First-principles data

At the DFT (PBEsol) level, C15 NbCr2 (Fd-3m) (at 3 GPa) shows an atomic volume of 13.3 A^3/atom. As measured, NbCr2 (Fd-3m) at ambient pressure has a volume of 14.13 Å³/atom (diffraction).
According to r2SCAN meta-GGA, the (010) surface of TbAsSe (Pnma) (ending in TbAsSe over TbAsSe) has a Δz of surface Tb (positive away from the slab center) of -0.30 angstrom, a Δz of surface As (positive away from the slab center) of -0.01 angstrom and a Δz of surface Se (positive away from the slab center) of 0.30 angstrom.